First-principles data

r2SCAN meta-GGA gives BaGaSn (P63/mmc) an unscreened Drude plasma energy of 2.53 eV, a lowest principal unscreened plasma frequency of 2.43 eV, a lowest plasmon energy ħω_pl of 10.97 eV, a solar absorptivity of the opaque material of 54 %, a visible light transmittance of a 10 nm film of 26 % and an energy width ΔE of the hyperbolic window of 0.00 eV.

r2SCAN meta-GGA predicts that ThInH (Cmcm, No. 63) has an unscreened Drude plasma energy of 2.78 eV, a lowest principal unscreened plasma frequency of 2.33 eV, a lowest plasmon energy ħω_pl of 13.26 eV, a LSPR quality factor −ε′/ε″ (λ = 633 nm) of 0.01, a solar absorptivity of the opaque material of 43 % and a visible light transmittance of a 10 nm film of 22 %.

r2SCAN meta-GGA predicts that Ba3Ga4Ge2 (C2/m, No. 12) has an unscreened Drude plasma energy of 2.40 eV, a lowest principal unscreened plasma frequency of 1.80 eV, a lowest plasmon energy ħω_pl of 11.12 eV, a solar absorptivity of the opaque material of 58 %, a visible light transmittance of a 10 nm film of 31 % and an energy width ΔE of the hyperbolic window of 0.00 eV.

r2SCAN+rVV10 gives Y3SiTe2 (Immm, No. 71) an unscreened Drude plasma energy of 3.68 eV, a lowest principal unscreened plasma frequency of 3.26 eV, a lowest plasmon energy ħω_pl of 1.08 eV, an extent of the optically clear region above the plasmon energy of 0.04 eV, a solar absorptivity of the opaque material of 62 % and a visible light transmittance of a 10 nm film of 42 %.

r2SCAN meta-GGA gives CaIr2P (I41/amd, No. 141) an unscreened Drude plasma energy of 1.67 eV, a lowest principal unscreened plasma frequency of 1.60 eV, a lowest plasmon energy ħω_pl of 18.26 eV, a solar absorptivity of the opaque material of 46 %, a visible light transmittance of a 10 nm film of 20 % and an energy width ΔE of the hyperbolic window of 0.00 eV.

r2SCAN meta-GGA predicts that CrRh2O6 (P-31m, No. 162) has an unscreened Drude plasma energy of 1.54 eV, a lowest plasmon energy ħω_pl of 10.26 eV, a solar absorptivity of the opaque material of 64 %, a visible light transmittance of a 10 nm film of 52 %, an energy width ΔE of the hyperbolic window of 0.00 eV and a mean imaginary part of the interband dielectric function from 800 to 2500 nm of 16.

r2SCAN meta-GGA predicts that PrRu4B4 (I41/acd) has an unscreened Drude plasma energy of 2.32 eV, a lowest principal unscreened plasma frequency of 1.59 eV, a lowest plasmon energy ħω_pl of 18.95 eV, a solar absorptivity of the opaque material of 44 %, a visible light transmittance of a 10 nm film of 17 % and an energy width ΔE of the hyperbolic window of 0.00 eV.

r2SCAN meta-GGA predicts that Pd2Ag2Bi (C2/m, No. 12) has an unscreened Drude plasma energy of 5.68 eV, a lowest principal unscreened plasma frequency of 4.53 eV, a LSPR quality factor −ε′/ε″ (λ = 633 nm) of 0.37, a solar absorptivity of the opaque material of 36 %, a visible light transmittance of a 10 nm film of 28 % and an energy width ΔE of the hyperbolic window of 0.00 eV.

r2SCAN+rVV10 predicts that NiS2 (R-3m) has an unscreened Drude plasma energy of 1.97 eV, a threshold photon energy ħω_ib for interband absorption of 0.45 eV, a solar absorptivity of the opaque material of 50 %, a visible light transmittance of a 10 nm film of 23 % and an energy width ΔE of the hyperbolic window of 0.00 eV.

r2SCAN meta-GGA gives MgRh3Sn2 (Cmmm, No. 65) an unscreened Drude plasma energy of 4.93 eV, a lowest principal unscreened plasma frequency of 3.58 eV, a lowest plasmon energy ħω_pl of 16.63 eV, a solar absorptivity of the opaque material of 45 %, a visible light transmittance of a 10 nm film of 30 % and an energy width ΔE of the hyperbolic window of 0.00 eV.

r2SCAN meta-GGA gives YAu3Zn3 (R-3, No. 148) an unscreened Drude plasma energy of 3.56 eV, a lowest plasmon energy ħω_pl of 12.00 eV, a LSPR quality factor −ε′/ε″ (λ = 633 nm) of 0.11, a solar absorptivity of the opaque material of 38 %, a visible light transmittance of a 10 nm film of 19 % and an energy width ΔE of the hyperbolic window of 0.00 eV.

r2SCAN meta-GGA predicts that Sc2PdSe (Cmcm, No. 63) has an unscreened Drude plasma energy of 3.50 eV, a lowest principal unscreened plasma frequency of 1.90 eV, a lowest plasmon energy ħω_pl of 10.62 eV, a solar absorptivity of the opaque material of 52 %, a visible light transmittance of a 10 nm film of 45 % and an energy width ΔE of the hyperbolic window of 0.00 eV.

r2SCAN meta-GGA gives CaRhSi3 (I4mm, No. 107) an unscreened Drude plasma energy of 4.45 eV, a lowest principal unscreened plasma frequency of 4.28 eV, a lowest plasmon energy ħω_pl of 17.25 eV, a LSPR quality factor −ε′/ε″ (λ = 633 nm) of 0.62, a solar absorptivity of the opaque material of 38 % and a visible light transmittance of a 10 nm film of 34 %.

r2SCAN meta-GGA predicts that ordered Mg2.5Zn0.5Pd2 (P4/mmm, No. 123) has an unscreened Drude plasma energy of 6.52 eV, a lowest principal unscreened plasma frequency of 5.81 eV, a lowest plasmon energy ħω_pl of 7.52 eV, a LSPR quality factor −ε′/ε″ (λ = 633 nm) of 1.3, a solar absorptivity of the opaque material of 22 % and a visible light transmittance of a 10 nm film of 33 %.

r2SCAN meta-GGA gives TiCoSi (P-62m, No. 189) an unscreened Drude plasma energy of 1.89 eV, a lowest principal unscreened plasma frequency of 0.68 eV, a lowest plasmon energy ħω_pl of 18.61 eV, a solar absorptivity of the opaque material of 45 %, a visible light transmittance of a 10 nm film of 15 % and an energy width ΔE of the hyperbolic window of 0.00 eV.

r2SCAN meta-GGA gives La2RhPt7Ge (Amm2, No. 38) an unscreened Drude plasma energy of 3.47 eV, a lowest principal unscreened plasma frequency of 2.52 eV, a LSPR quality factor −ε′/ε″ (λ = 633 nm) of 0.29, a solar absorptivity of the opaque material of 38 %, a visible light transmittance of a 10 nm film of 22 % and an energy width ΔE of the hyperbolic window of 0.00 eV.

r2SCAN meta-GGA gives SrCu6Sb4 (P-6, No. 174) an unscreened Drude plasma energy of 3.83 eV, a lowest principal unscreened plasma frequency of 3.70 eV, a lowest plasmon energy ħω_pl of 14.47 eV, a LSPR quality factor −ε′/ε″ (λ = 633 nm) of 0.14, a solar absorptivity of the opaque material of 37 % and a visible light transmittance of a 10 nm film of 25 %.

r2SCAN meta-GGA predicts that Ag7SeS2F2 (Imm2) has an unscreened Drude plasma energy of 1.67 eV, a lowest principal unscreened plasma frequency of 0.79 eV, a lowest plasmon energy ħω_pl of 1.44 eV, an extent of the optically clear region above the plasmon energy of 0.00 eV, a solar absorptivity of the opaque material of 74 % and a visible light transmittance of a 10 nm film of 67 %.

r2SCAN meta-GGA predicts that Pd9InGa2 (P4/mmm, No. 123) has an unscreened Drude plasma energy of 4.68 eV, a lowest principal unscreened plasma frequency of 4.39 eV, a LSPR quality factor −ε′/ε″ (λ = 633 nm) of 0.18, a solar absorptivity of the opaque material of 37 %, a visible light transmittance of a 10 nm film of 16 % and an energy width ΔE of the hyperbolic window of 0.00 eV.

r2SCAN+rVV10 predicts that Ag4Sn2Te5 (R-3m, No. 166) has an unscreened Drude plasma energy of 2.50 eV, a lowest principal unscreened plasma frequency of 1.58 eV, a lowest plasmon energy ħω_pl of 13.44 eV, a solar absorptivity of the opaque material of 51 %, a visible light transmittance of a 10 nm film of 21 % and an energy width ΔE of the hyperbolic window of 0.00 eV.

r2SCAN meta-GGA predicts that monoclinic Nb6C5 has an unscreened Drude plasma energy of 3.74 eV, a lowest principal unscreened plasma frequency of 3.37 eV, a lowest plasmon energy ħω_pl of 23.03 eV, a LSPR quality factor −ε′/ε″ (λ = 633 nm) of 0.10, a solar absorptivity of the opaque material of 40 % and a visible light transmittance of a 10 nm film of 20 %.

r2SCAN meta-GGA predicts that Ba5Pd6Ge6 (Im-3m) has an unscreened Drude plasma energy of 3.26 eV, a lowest plasmon energy ħω_pl of 11.45 eV, a solar absorptivity of the opaque material of 57 %, a visible light transmittance of a 10 nm film of 32 % and a mean imaginary part of the interband dielectric function from 800 to 2500 nm of 8.1.

r2SCAN meta-GGA predicts that CaLa2Mg3 (P4/mmm) has an unscreened Drude plasma energy of 2.72 eV, a lowest plasmon energy ħω_pl of 10.22 eV, a LSPR quality factor −ε′/ε″ (λ = 633 nm) of 0.41, a solar absorptivity of the opaque material of 38 %, a visible light transmittance of a 10 nm film of 30 % and an energy width ΔE of the hyperbolic window of 0.00 eV.

r2SCAN meta-GGA predicts that Nb2NiZn3 (P63/mmc, No. 194) has an unscreened Drude plasma energy of 3.25 eV, a lowest principal unscreened plasma frequency of 3.17 eV, a lowest plasmon energy ħω_pl of 16.64 eV, a LSPR quality factor −ε′/ε″ (λ = 633 nm) of 0.06, a solar absorptivity of the opaque material of 39 % and a visible light transmittance of a 10 nm film of 22 %.

r2SCAN meta-GGA predicts that cubic lanthanum dihydride has an unscreened Drude plasma energy of 3.97 eV, a lowest plasmon energy ħω_pl of 1.34 eV, a threshold photon energy ħω_ib for interband absorption of 1.57 eV, an extent of the optically clear region above the plasmon energy of 0.24 eV, a solar absorptivity of the opaque material of 59 % and a visible light transmittance of a 10 nm film of 58 %. In the lab, LaH2 (Fm-3m) shows a plasma energy of 3.88 eV (film, ellipsometry).

r2SCAN meta-GGA gives Zr2AlB2 (Cmmm, No. 65) an unscreened Drude plasma energy of 3.76 eV, a lowest principal unscreened plasma frequency of 3.17 eV, a lowest plasmon energy ħω_pl of 18.67 eV, a solar absorptivity of the opaque material of 48 %, a visible light transmittance of a 10 nm film of 25 % and an energy width ΔE of the hyperbolic window of 0.00 eV.

r2SCAN meta-GGA gives La3Pt7Cu2 (R-3m, No. 166) an unscreened Drude plasma energy of 2.87 eV, a lowest principal unscreened plasma frequency of 2.74 eV, a lowest plasmon energy ħω_pl of 12.57 eV, a LSPR quality factor −ε′/ε″ (λ = 633 nm) of 0.08, a solar absorptivity of the opaque material of 40 % and a visible light transmittance of a 10 nm film of 21 %.

r2SCAN meta-GGA predicts that Li5MgAu6 (P2/m, No. 10) has an unscreened Drude plasma energy of 7.34 eV, a lowest principal unscreened plasma frequency of 7.07 eV, a lowest plasmon energy ħω_pl of 7.45 eV, a LSPR quality factor −ε′/ε″ (λ = 633 nm) of 1.4, a solar absorptivity of the opaque material of 19 % and a visible light transmittance of a 10 nm film of 26 %.

r2SCAN meta-GGA predicts that TiPdZn2 (F-43m, No. 216) has an unscreened Drude plasma energy of 3.18 eV, a lowest plasmon energy ħω_pl of 13.91 eV, a threshold photon energy ħω_ib for interband absorption of 0.55 eV, a LSPR quality factor −ε′/ε″ (λ = 633 nm) of 0.08, a solar absorptivity of the opaque material of 46 % and a visible light transmittance of a 10 nm film of 33 %.

r2SCAN meta-GGA gives Y6Zn2Sb (Immm, No. 71) an unscreened Drude plasma energy of 1.49 eV, a lowest principal unscreened plasma frequency of 1.25 eV, a lowest plasmon energy ħω_pl of 13.06 eV, a LSPR quality factor −ε′/ε″ (λ = 633 nm) of 0.13, a solar absorptivity of the opaque material of 45 % and a visible light transmittance of a 10 nm film of 34 %.

r2SCAN meta-GGA predicts that SrInAl (Pnma, No. 62) has an unscreened Drude plasma energy of 2.58 eV, a lowest principal unscreened plasma frequency of 2.09 eV, a lowest plasmon energy ħω_pl of 11.47 eV, a solar absorptivity of the opaque material of 43 %, a visible light transmittance of a 10 nm film of 14 % and an energy width ΔE of the hyperbolic window of 0.00 eV.

r2SCAN meta-GGA predicts that Sr4Cu3Ga (Pmm2, No. 25) has an unscreened Drude plasma energy of 3.44 eV, a lowest principal unscreened plasma frequency of 1.96 eV, a lowest plasmon energy ħω_pl of 9.84 eV, a LSPR quality factor −ε′/ε″ (λ = 633 nm) of 0.62, a solar absorptivity of the opaque material of 38 % and a visible light transmittance of a 10 nm film of 45 %.